Calculated properties

r²SCAN run on Ho2O2Te (space group I4/mmm, No. 139) finished: E_form = -3.3 eV atom⁻¹
GLLB-SC run on wurtzite ZnO (space group P63mc), +1.6% biaxial strain in the (0001) plane finished: computed energy gap = 2.3 eV; vs experimental value: unstrained ZnO (adamantine, P63mc): band gap = 3.3 eV (300 K)
AM05 run on AlRu2W (space group Fm-3m, No. 225) finished: lowest optical-branch frequency at the BZ center (negative for an imaginary mode) = 152.0 cm^-1
vdW-DF2 run on Cs2AgBiBr6 (space group Fm-3m), at 6 GPa finished: atomic volume = 33 A^3/atom
r2SCAN+rVV10 run on YAcCF2 (space group P3m1) finished: volumetric mass density = 7.01 g/cc, energy relative to the most stable decomposition products = 125 meV atom⁻¹, cohesive energy = 6.07 eV atom⁻¹
WC run on Mg3P4Sb2 (space group P-43m, No. 215) finished: E_form = -0.1 eV atom⁻¹
r²SCAN run on cubic perovskite F3PbRb finished: atomic volume = 22 A^3/atom
GGA-PBE run on AuKTe (space group Cmcm, No. 63) finished: net magnetic moment μ = 0.0 μB per atom
PET-OMAD-S (machine-learned potential) run on wurtzite HgS finished: lowest optical-branch frequency at the BZ center (negative for an imaginary mode) = 19.39 cm^-1
PW91 run on AlNTi2 (space group P63/mmc, No. 194), at 10 gigapascals finished: computed energy gap = 0.0 eV; vs experimental value: AlNTi2 (MAX phase, P63/mmc) at ambient pressure: band gap = 0 eV (a metal, no gap)
r2SCAN+rVV10 run on AsNdZr (space group P4/nmm, No. 129) (remark: 4f moments left out) finished: largest local moment = 0.19 μ_B, Js = 0.09 T, absolute value of the spin polarization at EF = 15 %, energy change from FM to the most stable non-FM ordering = 6 meV per magnetic atom
r²SCAN run on Ge4Sc3Y (space group Pmm2, No. 25) finished: E_form = -0.9 eV atom⁻¹
r2SCAN+rVV10 run on NaVF3 (space group Fdd2) finished: E_form = -3.0 eV atom⁻¹
LDA run on Si2CO6 (space group C2), N substituting for O (site 1 of 3), 4.17% N finished: lattice parameter along the a axis = 7.503 Å, unit-cell edge length b = 4.822 Å, c lattice constant = 5.031 Å, avg. dopant–NN distance = 1.393 Å, atomic volume change ΔΩ/Ω0 = 0.579 %
GGA-PBEsol run on O5Pb2W (space group Cc, No. 9) finished: net magnetic moment μ = 0.0 μB per atom
r²SCAN run on SrAu2Ge2 (space group I4/mmm) finished: average interband ε2 from 800 to 2500 nm = 12.0, average 700–1350 nm optical absorption per particle volume for a small spherical nanoparticle in water = 8.7 μm² per μm³, average 400–700 nm optical absorption per particle volume for a small spherical nanoparticle in water = 15.4 μm² per μm³
r²SCAN run on Be5Lu (space group P6/mmm, No. 191) finished: net magnetic moment μ = 0.0 μB per atom
r2SCAN+rVV10 run on Cl6Cs2Re (space group Fm-3m, No. 225) finished: volumetric mass density = 4.20 g/cc, energy relative to the most stable decomposition products = -134 meV atom⁻¹, cohesive energy = 3.65 eV atom⁻¹
MACE-MPA-0+D3(BJ) (machine-learned potential) run on SSb2SeTe (space group R3m, No. 160), two-dimensional (2D) nanosheet, 2L finished: cleavage energy Ecl = 0.4 J/m^2
LDA run on LiO8Sb3 (space group C2/m, No. 12) finished: net magnetic moment μ = 0.0 μB per atom
GGA-PBEsol run on L12 ScAl3 (space group Pm-3m), at 10 GPa finished: lattice parameter along the a axis = 3.950 Å, volumetric mass density = 3.391 g/cc, average nearest-neighbor distance = 2.793 Å, shortest Sc nearest-neighbour distance = 2.793 Å, maximum first-shell bond length around scandium = 2.793 Å, relative volume variation = -8.678 %; vs experimental value: ScAl3 (L12 ordered cubic, Pm-3m) at ambient pressure: a = 4.103 Å (300 K); ScAl3 (Pm-3m) at ambient pressure: density = 3.032 g/cm³ (X-ray density)
GGA-PBE run on Ti3Ta2Al15 (space group Fmmm) finished: shear elastic modulus = 95 GPa, Young's modulus = 225 GPa
r2SCAN+rVV10 run on Cs3Mn2GeCl9 (space group Amm2) finished: electron density-of-states effective mass = 1.65 m₀, minimum directional electron effective mass = 0.46 m₀, electron effective mass in the heaviest direction = 2.99 m₀, vertical energy gap from the conduction band edge to the next band up = 0.04 eV, density of states effective mass of holes mdh = 0.57 m₀, mh* along the lightest direction = 0.18 m₀
r2SCAN+rVV10 run on Br2Cs2I2Pb (space group I4/mmm, No. 139) finished: net magnetic moment μ = 0.0 μB per atom
SevenNet-l3i5 (machine-learned potential) run on Si2Tc2Th (space group I4/mmm, No. 139), +0.8% biaxial strain parallel to (001) finished: lowest optical-branch frequency at the BZ center (negative for an imaginary mode) = 56.57 cm^-1
VASP (PBE, rigid bands) run on Br|Ge1Si1|CH3 at −1% strain with 3.3×10¹² electrons per cm² finished: Stark-induced change in the band gap = 71 meV, Vg = 0.249 V, capacitance-equivalent thickness t_CET = 1.61 nm
Our DFT code (r2SCAN) run on InAs–47% GaAs solid solution with 10^17.3 cm⁻³ Be doping, grown at 500 °C (anion share 0.7) (remark: an upper limit) finished: common logarithm of the compensating charge per cubic centimetre = 12
r2SCAN+U run on Mn3O8V2 (space group R-3m, No. 166) finished: E_form = -2.3 eV atom⁻¹
GLLB-SC run on fluorite CdF2 (space group Fm-3m) finished: harmonic mean of the directional hole effective masses = 1.042 m₀
r2SCAN+U fit to orders run on 4H-MnO3Sr (space group P63/mmc, No. 194) finished: spin-wave bandwidth (total-energy mapping method) = 44 meV, Weiss constant from a fit to ordered spin states = -301 K, spin-wave velocity vsw from exchange constants fitted to different magnetic orders = 13.2 km/s, Néel temperature in the mean-field approximation from a fit to the energies of magnetic configurations = 261 K
r²SCAN run on Al2H3Rb2 (space group Pmma, No. 51) finished: E_form = -0.1 eV atom⁻¹
PBE+D3(BJ) run on HfS3 (space group P21/m, No. 11), two-dimensional (2D) nanosheet, 1-layer slab finished: cleavage energy Ecl = 0.4 J/m^2